When BaCdOSe (P63mc) is calculated with r²SCAN+rVV10, the calculated direct gap Eg^dir is 2.11 eV. When Mn2SbO2(AsO4) (Pnma) is calculated with DFT-HSE06, the calculated direct gap Eg^dir is 3.64 eV and the ρ_calc is 4.78 g/cm³. When Li4Mn3Sb(PO4)4 (P1) is calculated with DFT-HSE06, the calculated direct gap Eg^dir is 3.38 eV and the calculated Eg^SOC is 2.23 eV. When LuSeCl (Pmmn) is calculated with DFT-HSE06, the calculated direct gap Eg^dir is 3.14 eV and the calculated Eg^SOC is 3.00 eV. We ran DFT-HSE06 on NaGaBr4 (Pnma) and found that its calculated direct gap Eg^dir is 4.78 eV and its calculated Eg^SOC is 4.68 eV. When CsTlHgS2 (P2/c) is calculated with DFT-HSE06, the calculated direct gap Eg^dir is 2.00 eV, the calculated Eg^SOC is 1.94 eV and the calculated Eg^dir (with SOC) is 1.94 eV. We ran revPBE+D3 on strontianite (SrCO3) and found that its calculated direct gap Eg^dir is 4.60 eV. We ran DFT-HSE06 on B3AsP2 (Cmc21) and found that its calculated direct gap Eg^dir is 1.78 eV and its calculated Eg^SOC is 1.75 eV. When C10H18F6N4Si (P21/c) is calculated with DFT-HSE06, the calculated direct gap Eg^dir is 5.86 eV and the calculated Eg^SOC is 5.81 eV. We ran r²SCAN+rVV10 on C16H22ORu (P-1) and found that its calculated direct gap Eg^dir is 3.63 eV. When C10H18O10Sr (P-1) is calculated with r²SCAN+rVV10, the calculated direct gap Eg^dir is 5.14 eV. When K3Dy2BiTe6 (C2/m) is calculated with DFT-HSE06 (remark: 4f levels left out), the calculated direct gap Eg^dir is 2.95 eV. When TbSeBr (Pmmn) is calculated with DFT-HSE06 (remark: 4f levels left out), the calculated direct gap Eg^dir is 3.18 eV. We ran GW (G0W0 from r²SCAN) on Na2Mo3Te3O16 (C2) and found that its calculated direct gap Eg^dir is 4.55 eV, its Z_VBM is 0.76, its CBM quasiparticle weight Z is 0.77, its calculated Eg^SOC is 4.40 eV and its calculated Eg^dir (with SOC) is 4.54 eV. As measured, it has a band gap of 2.95 eV. When LiCaInN2 (P21/c) is calculated with DFT-HSE06, the calculated direct gap Eg^dir is 2.06 eV and the calculated Eg^SOC is 2.06 eV. When C9H5N3 (P21/c) is calculated with DFT-HSE06, the calculated direct gap Eg^dir is 3.14 eV and the calculated Eg^SOC is 3.13 eV. When Hf2Ni2InSb (I-42d) is calculated with DFT-r2SCAN, the calculated direct gap Eg^dir is 0.49 eV and the calculated Eg^SOC is 0.42 eV. When C20H26Cl6N6O4Pu (P-1) is calculated with r²SCAN+rVV10, the calculated direct gap Eg^dir is 0.51 eV and the calculated Eg^SOC is 0.30 eV. When TlVTeO6 (Cc) is calculated with r²SCAN+U, the calculated direct gap Eg^dir is 2.41 eV. We ran DFT-HSE06 on Am2TaVO6 (P21/c) and found that its calculated direct gap Eg^dir is 0.24 eV. We ran DFT-HSE06 on Cs2TlCeF6 (Fm-3m) and found that its calculated direct gap Eg^dir is 3.91 eV. We ran DFT-HSE06 on Rb3PS4 (Pnma) and found that its calculated direct gap Eg^dir is 4.08 eV and its calculated Eg^SOC is 4.08 eV. When MnHfF6 (R-3) is calculated with GW (G0W0 from r²SCAN), the calculated direct gap Eg^dir is 8.20 eV, the calculated Eg^SOC is 8.19 eV, the Z_VBM is 0.78 and the CBM quasiparticle weight Z is 0.86. When CrVO3 (R3c) is calculated with DFT-HSE06, the calculated direct gap Eg^dir is 3.06 eV. We ran DFT-HSE06 on Ba3CaTi2O8 (P-3m1) and found that its calculated direct gap Eg^dir is 5.95 eV and its calculated Eg^SOC is 5.93 eV. We ran DFT-HSE06 on AgBiO3 (C2/m) and found that its calculated direct gap Eg^dir is 0.18 eV, its calculated Eg^SOC is 0.17 eV and its calculated Eg^dir (with SOC) is 0.18 eV. When AgBiO3 (R-3) is measured, the optical gap is 0.87 eV (diffuse reflectance). We ran DFT-HSE06 on SrCuSbTe3 (P21/m) and found that its calculated direct gap Eg^dir is 1.12 eV, its calculated Eg^SOC is 0.86 eV and its calculated Eg^dir (with SOC) is 0.91 eV. When PuB2O6 (C2/c) is calculated with DFT-HSE06, the calculated direct gap Eg^dir is 3.59 eV and the calculated Eg^SOC is 3.53 eV. When Sr3Cu2Tc3O10 (P-1) is calculated with r²SCAN+U, the calculated direct gap Eg^dir is 1.26 eV. We ran HSEsol on magnetite (Fe3O4) (Fd-3m) and found that its calculated direct gap Eg^dir is 0.78 eV. When Sr3LaCo2O8 (Cm) is calculated with r²SCAN+U, the calculated direct gap Eg^dir is 1.02 eV. When Bi2Ge2O7 (C2/m) is calculated with DFT-HSE06, the calculated direct gap Eg^dir is 3.15 eV, the ρ_calc is 6.82 g/cm³ and the energy above the lowest-energy combination of other phases is 47 meV per atom.